Computed values

Hf2Pd3Au4 [C2/m]
functional: r²SCAN
plasma frequency: 3.53 eV
Fermi-surface rms average of vF: 5.32 ×10⁵ m/s
ρ·λ: 22.2 ×10⁻¹⁶ Ω m²
smallest principal plasma frequency: 3.12 eV
maximum plasma frequency: 4.01 eV
resistivity scaling figure of merit ρλ for the best axis: 17.9 ×10⁻¹⁶ Ω m²

Ra3MnN3 [P63/m]
functional: r2SCAN+rVV10
plasma frequency: 1.57 eV
Fermi-surface rms average of vF: 2.92 ×10⁵ m/s
ρ·λ: 58.2 ×10⁻¹⁶ Ω m²
smallest principal plasma frequency: 0.16 eV
maximum plasma frequency: 2.71 eV
resistivity scaling figure of merit ρλ for the best axis: 19.5 ×10⁻¹⁶ Ω m²

WRu4Al3 [I4/mmm]
functional: r²SCAN
plasma frequency: 4.01 eV
Fermi-surface rms average of vF: 5.68 ×10⁵ m/s
ρ·λ: 18.9 ×10⁻¹⁶ Ω m²
smallest principal plasma frequency: 3.31 eV
maximum plasma frequency: 4.32 eV
resistivity scaling figure of merit ρλ for the best axis: 17.7 ×10⁻¹⁶ Ω m²

Ca3YS4 [Pmmm]
functional: r²SCAN
plasma frequency: 3.33 eV
Fermi-surface rms average of vF: 6.28 ×10⁵ m/s
ρ·λ: 28.6 ×10⁻¹⁶ Ω m²
smallest principal plasma frequency: 2.95 eV
maximum plasma frequency: 3.58 eV
resistivity scaling figure of merit ρλ for the best axis: 25.5 ×10⁻¹⁶ Ω m²

La4Ge2Sb [I-42d]
functional: r²SCAN
plasma frequency: 1.58 eV
Fermi-surface rms average of vF: 1.81 ×10⁵ m/s
ρ·λ: 39.7 ×10⁻¹⁶ Ω m²
smallest principal plasma frequency: 1.30 eV
maximum plasma frequency: 2.02 eV
resistivity scaling figure of merit ρλ for the best axis: 26.1 ×10⁻¹⁶ Ω m²

Y4CNS2 [P2/m]
functional: r²SCAN
plasma frequency: 4.07 eV
Fermi-surface rms average of vF: 7.60 ×10⁵ m/s
ρ·λ: 22.7 ×10⁻¹⁶ Ω m²
smallest principal plasma frequency: 3.82 eV
maximum plasma frequency: 4.23 eV
resistivity scaling figure of merit ρλ for the best axis: 21.5 ×10⁻¹⁶ Ω m²

YScRuPt [P4mm]
functional: r²SCAN
plasma frequency: 3.96 eV
Fermi-surface rms average of vF: 6.64 ×10⁵ m/s
ρ·λ: 22.6 ×10⁻¹⁶ Ω m²
smallest principal plasma frequency: 3.27 eV
maximum plasma frequency: 5.05 eV
resistivity scaling figure of merit ρλ for the best axis: 15.7 ×10⁻¹⁶ Ω m²

SrAgSb2 [P4/nmm]
functional: r2SCAN+rVV10
plasma frequency: 4.00 eV
Fermi-surface rms average of vF: 5.33 ×10⁵ m/s
ρ·λ: 18.1 ×10⁻¹⁶ Ω m²
smallest principal plasma frequency: 2.45 eV
maximum plasma frequency: 4.58 eV
resistivity scaling figure of merit ρλ for the best axis: 14.4 ×10⁻¹⁶ Ω m²

Fe9Rh3B4 [Pm]
functional: r²SCAN
plasma frequency: 2.69 eV
Fermi-surface rms average of vF: 2.40 ×10⁵ m/s
ρ·λ: 20.9 ×10⁻¹⁶ Ω m²
smallest principal plasma frequency: 2.51 eV
maximum plasma frequency: 2.94 eV
resistivity scaling figure of merit ρλ for the best axis: 18.7 ×10⁻¹⁶ Ω m²

Sr2Mg12Zn7 [P-6]
functional: r²SCAN
plasma frequency: 4.54 eV
Fermi-surface rms average of vF: 6.44 ×10⁵ m/s
ρ·λ: 16.7 ×10⁻¹⁶ Ω m²
smallest principal plasma frequency: 3.85 eV
maximum plasma frequency: 5.66 eV
resistivity scaling figure of merit ρλ for the best axis: 11.5 ×10⁻¹⁶ Ω m²

Y3Ni4 [Immm]
functional: r²SCAN
plasma frequency: 3.15 eV
Fermi-surface rms average of vF: 3.07 ×10⁵ m/s
ρ·λ: 17.1 ×10⁻¹⁶ Ω m²
smallest principal plasma frequency: 1.89 eV
maximum plasma frequency: 3.93 eV
resistivity scaling figure of merit ρλ for the best axis: 12.6 ×10⁻¹⁶ Ω m²

omega-Nb [P6/mmm]
functional: r²SCAN
plasma frequency: 6.45 eV
Fermi-surface rms average of vF: 5.68 ×10⁵ m/s
ρ·λ: 7.20 ×10⁻¹⁶ Ω m²
smallest principal plasma frequency: 5.44 eV
maximum plasma frequency: 8.09 eV
resistivity scaling figure of merit ρλ for the best axis: 5.09 ×10⁻¹⁶ Ω m²
measured: Nb (Im-3m): plasma energy 7.21 eV (from infrared Drude fit, optical), product of resistivity and mean free path 3.72 10⁻¹⁶ Ω m² (the material constant of Mayadas et al.)

ScRuIn5 [P4/mmm]
functional: r²SCAN
plasma frequency: 4.25 eV
Fermi-surface rms average of vF: 6.05 ×10⁵ m/s
ρ·λ: 17.1 ×10⁻¹⁶ Ω m²
smallest principal plasma frequency: 3.96 eV
maximum plasma frequency: 4.38 eV
resistivity scaling figure of merit ρλ for the best axis: 15.8 ×10⁻¹⁶ Ω m²

ZnSn [P63/mmc]
functional: r²SCAN
plasma frequency: 8.24 eV
Fermi-surface rms average of vF: 12.1 ×10⁵ m/s
ρ·λ: 9.14 ×10⁻¹⁶ Ω m²
smallest principal plasma frequency: 8.15 eV
maximum plasma frequency: 8.41 eV
resistivity scaling figure of merit ρλ for the best axis: 8.70 ×10⁻¹⁶ Ω m²

Pd3Zn4 [Immm]
functional: r²SCAN
plasma frequency: 6.62 eV
Fermi-surface rms average of vF: 9.60 ×10⁵ m/s
ρ·λ: 11.3 ×10⁻¹⁶ Ω m²
smallest principal plasma frequency: 5.62 eV
maximum plasma frequency: 7.86 eV
resistivity scaling figure of merit ρλ for the best axis: 8.35 ×10⁻¹⁶ Ω m²

NbTe2 [P-6m2]
functional: r2SCAN+rVV10
plasma frequency: 1.49 eV
Fermi-surface rms average of vF: 2.33 ×10⁵ m/s
ρ·λ: 55.0 ×10⁻¹⁶ Ω m²
smallest principal plasma frequency: 0.26 eV
maximum plasma frequency: 1.82 eV
resistivity scaling figure of merit ρλ for the best axis: 37.1 ×10⁻¹⁶ Ω m²